compound & symmetry & case & functional & remark & result & measured \\
\hline
CaF$_6$Ge & Fm-3m & holes in the valence band & HSE06+SOC & The holes are so heavy that they may hop rather than move in bands, which the calculation assumes & Seebeck coefficient α for a doping density of 1e+18/cm³ at room temperature 839 μV K⁻¹; Seebeck coefficient α for a doping density of 1e+19/cm³ at room temperature 640 μV K⁻¹; Seebeck coefficient α for a doping density of 1e+20/cm³ at room temperature 442 μV K⁻¹; Seebeck coefficient α for a doping density of 1e+21/cm³ at room temperature 243 μV K⁻¹ & - \\
As$_3$Ca$_3$Ga & Pnma & - & an optimally tuned hybrid with spin-orbit coupling & - & calculated E$_{gap}$ 1.1 eV & - \\
AuMg$_5$Pt$_4$ & P4/mmm & (101) surface plane, outermost layer MgPt, subsurface MgPt and MgAu & DFT-r2SCAN & - & E$_{surf}$ 1.7 J m-2 & - \\
Mg2ZrRh4Ga & P4/mmm & - & DFT-r2SCAN & - & Zr-site V$_{zz}$ 0.95 ×10²¹ V/m²; η of the EFG at Zr 0.00; magnitude of C$_Q$(Zr) 4.05 MHz; highest Zr NQR frequency 1.22 MHz; Rh-site V$_{zz}$ -3.50 ×10²¹ V/m²; η of the EFG at Rh 0.71 & - \\
Ba$_2$MnO$_6$Ta & C2/c & - & r2SCAN+U & - & compression modulus 148 GPa & - \\
AlCoSc$_4$ & F-43m & - & DFT-r2SCAN & - & saturation magnetisation μ_0M_s 0.031 T; Fermi-level spin polarization 20 % & - \\
Mo$_2$Ti & Cmmm & - & mBEEF & - & mean density of states in a window of roughly ±0.2 eV centred on E$_F$ 1.084 states/eV per atom & - \\
Br$_2$ClCuLi$_2$ & Cmc2$_1$ & - & r2SCAN shifted to the HSE06 gap & - & long-wavelength limit of the optical refractive index n$_∞$ 1.74; optical permittivity ε$_{opt}$ 3.01; index of refraction at 589 nm 1.76; zero-frequency electronic birefringence Δn(0) 0.010; Δn(589 nm) 0.011; Abbe coefficient 37 & - \\
InGaAs2 & I-42d & - & r2SCAN+rVV10 shifted to the HSE06 gap & - & long-wavelength limit of the optical refractive index n$_∞$ 3.36; optical permittivity ε$_{opt}$ 11.3; index of refraction at 589 nm 3.83; zero-frequency electronic birefringence Δn(0) 0.017; Δn(589 nm) 0.021; threshold energy for direct absorption of 1 per micrometer 0.93 eV & - \\
Cd(0001) on ZrC(001) (rock salt structure) & - & - & r2SCAN+rVV10 & - & work of separation 1.49 J m-2; work of adhesion (limited to the metal's work of cohesion) 0.92 J m-2; θ$_c$ 0 deg; metal–substrate distance 2.88 Å & - \\
MoNCl3 & P-1 & - & r2SCAN+rVV10 & - & energy above hull (E$_{hull}$) 123 meV atom⁻¹; atomization energy per atom 3.84 eV per atom; calculated density 2.93 g cm⁻³ & density 2.93 g/cm³ (X-ray density) \\
S$_3$Sn$_2$Sr & I4/mmm & - & DFT-HSE06 & - & average volume per atom 26 Å³/atom & - \\
Cd$_2$Mn$_3$O$_8$ & C2/m & - & r2SCAN+U & - & heat of formation -1.8 eV per atom & - \\
ordered Cd$_{0.5}$Hg$_{0.5}$S & I-42d & biaxial ε$_∥$ = +1%, (100) plane & DFT-PBEsol & - & lowest zone-center optical phonon frequency (negative if imaginary) 31.58 1/cm & - \\
Ga$_5$Sc$_2$Zn & Pbam & - & DFT-r2SCAN & - & average volume per atom 17 Å³/atom & - \\
K3TiCl6 & P21/c & - & r2SCAN+U+rVV10 & - & elastic stiffness constant C$_{46}$ -2.2 GPa & - \\
La$_2$N$_5$V$_2$ & C2/m & - & DFT-r2SCAN & - & plasma energy 2.24 eV; rms electron group velocity at E$_F$ 2.89 ×10⁵ m/s; ρ$_{0λ}$ product 29.7 ×10⁻¹⁶ Ω m²; minimum plasma frequency 1.24 eV; highest plasma frequency ω$_p$ in any direction 2.80 eV; resistivity–mean free path product along the best axis 19.7 ×10⁻¹⁶ Ω m² & - \\
F$_8$Ir$_2$Ni & C2/m & - & r2SCAN+U & - & m$_e$* along c 2.5 m0; effective electron mass along a* 9.2 m0 & - \\
Ca5Pd4In & P4/mmm & - & DFT-r2SCAN & - & compression modulus 54 GPa & - \\
Fm-3m SrO (100)/P-3m1 La$_2$O$_3$ (01-11) interface, fit 2 & - & - & r2SCAN+rVV10 & - & work of separation 0.905 J m-2; shortest film–substrate distance 2.36 Å; interface dipole barrier -0.843 eV & - \\
mascagnite (H$_8$N$_2$O$_4$S) & - & - & r2SCAN+rVV10 & - & shortest N–H distance 1.02 Å; shortest S–O distance 1.48 Å & - \\
RbLa2NbO6 & C2/m & at 300 K & DFT-r2SCAN & - & cubic force at classical thermal amplitudes (% of harmonic) 15; percent of heat-carrying phonon scattering due to four-phonon processes 4; percentage of lattice thermal conductivity from wave-like tunnelling 11 & - \\
LaLi$_3$Nb$_4$O$_{12}$ & Im-3 & - & DFT-r2SCAN & - & mean density of states in a window of roughly ±0.4 eV centred on E$_F$ 0.197 states/eV per atom & - \\
KS$_4$SbSc$_4$ & P6$_3$/mmc & - & DFT-r2SCAN & - & heat of formation -1.9 eV per atom & - \\
Co$_2$F$_6$Li & C2 & - & r2SCAN+U & the magnetic order is undecided & max. atomic moment 3.14 μB; saturation magnetisation μ_0M_s 0.00 T; ferromagnetic stabilization energy relative to the lowest competing magnetic order -0.9 meV per magnetic atom & - \\
ordered ZrTe$_{0.25}$S$_{1.75}$ & Cm & - & r2SCAN+D3(BJ) & - & mixing energy relative to ZrTe$_2$ and ZrS$_2$ in the P63mc structure 7.988 meV atom⁻¹ & - \\
monoclinic O$_2$Zr & - & - & DFT-HSE06 & - & calculated min. direct gap 5.26 eV; calculated band gap including spin-orbit coupling 5.21 eV & smallest direct gap 5.3 eV (monoclinic, electron energy loss spectroscopy), band gap 5.83 eV (monoclinic, direct) \\
α-Cl$_2$Zn & - & - & r2SCAN and r2SCAN+rVV10 & signs depend on the cell's orientation & electronic EO coefficient r$_{63}$^el -0.79 pm/V; electronic EO coefficient r$_{41}$^el -0.76 pm/V & - \\
sinoite (N$_2$OSi$_2$) & - & nitrogen on the silicon site (N$_\text{Si}$) & r2SCAN with HSE06 band edges & - & N$_{unpaired}$ (q = +1) 0.00; N$_{unpaired}$ (q = 0) 1; N$_{unpaired}$ (q = -1) 0.00; N$_{unpaired}$ (q = -2) 1; N$_{unpaired}$ (q = -3) 0.00 & - \\
Fd-3m La$_2$Hf$_2$O$_7$ (110)/R3m GeTe (11-20) interface, fit 2 & - & - & r2SCAN+rVV10 & - & work of separation 0.499 J m-2; shortest film–substrate distance 1.86 Å; interface dipole barrier -1.43 eV & - \\
Sb$_2$Sr$_3$ & I-42d & - & r2SCAN+rVV10 & - & per-atom electron population of the occupied Sb(5s) states 1.8; centroid of the occupied Sb 5s PDOS (E$_{VBM}$ = 0) -8.11 eV; per-atom electron population of the occupied Sb(5p) states 4.9; centroid of the occupied Sb 5p PDOS (E$_{VBM}$ = 0) -1.23 eV & - \\
Ba3Zn3Al & Cmcm & - & DFT-r2SCAN & - & bandwidth of hyperbolic dispersion 0.00 eV; average interband dielectric loss factor ε″ over the 800–2500 nm band 40 & - \\